DFT results

r2SCAN+U gives RbCr(SO$_4$)$_2$ (P$\bar{3}$, no. 147) an elastic stiffness C15 of -2.0 GPa. r2SCAN+rVV10 predicts that Y$_2$AtBr$_2$ (C2/m, no. 12) has a minimum Y–Br interatomic distance of 2.87 Å and a minimum Y–At interatomic distance of 3.18 Å. DFT-HSE06 gives SrO$_2$ (I4/mmm, no. 139) a theoretical smallest direct gap of 4.68 eV and a theoretical E$_g$ (with SOC) of 4.67 eV. r2SCAN with HSE06 band edges predicts that F vacancy in Na5Hf2F13 (C2/m) (site 8j at 0.13 0.27 0.93) (remark: further charges may be stable) has a zero-phonon line for hole capture in charge state 0 of 7.35 eV, a structural relaxation energy after a defect of charge 0 captures a hole of 2.16 eV, an average phonon energy ⟨ħω⟩ for hole trapping at a defect of charge 0 of 39 meV, a lower limit on the Huang–Rhys factor for hole capture by a center of charge 0 of 54.8, a classical barrier for nonradiative hole capture in charge state 0 of 3.12 eV and an emission peak energy for radiative hole capture in charge state 0 of 5.19 eV. DFT-r2SCAN predicts that Zr$_4$ZnIn (C2/m, no. 12) has a density of states at the Fermi energy of 0.73 per eV per atom. PET-OMAD-S (machine-learned potential) gives Mg$_3$NiSc$_4$ (Im$\bar{3}$m, no. 229) (remark: doubtful: the cell and its end members may not have kept one structure) a mixing enthalpy with respect to Pm$\bar{3}$m MgSc and Pm$\bar{3}$m NiSc of 97.26 meV/atom. DFT-HSE06 gives K2Al2Se3S (P1) an avg. distance from Se to its 2 NNs of 2.393 Å. Experiment gives BiBr3 (P21/c) a formation enthalpy of -276 kJ/mol (at 298 K). SCAN+rVV10 predicts that BiBr$_3$ (R$\bar{3}$, no. 148) has a formation energy per atom of -0.93 eV atom⁻¹. DFT-HSE06 gives Zr on Sm's site in Sm3Au3Bi4 (I-43d) (remark: 4f levels left out) a (+1/0) CTL above the VBM of 0.77 eV and a (+1/0) CTL below the CBM of 0.00 eV. PET-OMat-S (machine-learned potential) predicts that MgAuZn$_2$Ge (I4mm, no. 107) has an average volume per atom of 18.3 Å^3/atom. DFT-r2SCAN predicts that Y2InGe2 (P4/mbm) has a (ρλ)_max (worst transport axis) of 22.4 ×10⁻¹⁶ Ω m². DFT-r2SCAN gives Ca$_3$H$_5$Br (Cmcm, no. 63) a CBM effective mass of 0.77 m_e. r2SCAN shifted to the HSE06 gap predicts that CaGa$_2$As$_2$O$_7$ (R32, no. 155) has an ordinary index n$_o$ at 589 nm (E ⊥ c) of 1.84 and a refractive index along the c axis at 589 nm of 1.75. DFT-r2SCAN gives RhPdPt (P3m1, no. 156) a bulk modulus of 207 GPa. r2SCAN+SOC gives positive charge carriers (holes) in Ge$_4$Te$_3$S (P2/c, no. 13) (remark: The undoped crystal's own electrons and holes change the coefficient by 10 μV/K or more up to 10¹⁸ per cm³ at 600 K and up to 10¹⁹ at 900 K, and the second set's often at heavier doping and lower temperature too. Those values hang on the gap, and on giving electrons and holes the same relaxation time. r2SCAN usually makes a gap too narrow. HSE06 gives these bands a gap of 0.65 eV) a S (900 K, doping 1e+18 cm⁻³) of 105 uV/K, a S (900 K, doping 1e+19 cm⁻³) of 244 uV/K, a S (900 K, doping 1e+20 cm⁻³) of 245 uV/K and a S (900 K, doping 1e+21 cm⁻³) of 99 uV/K. r2SCAN+rVV10 with HSE06 band edges predicts that Ni on Mg's site in MgHg2Se3 (Imm2) (in the growth that favours it most) has a formation energy at the VBM for charge state +3 of 1.29 eV, a formation energy at the VBM for charge state +2 of 0.74 eV, a formation energy at the VBM for charge state +1 of 0.35 eV, a formation energy at the VBM for charge state 0 of 0.50 eV and a formation energy at the VBM for charge state -1 of 1.80 eV.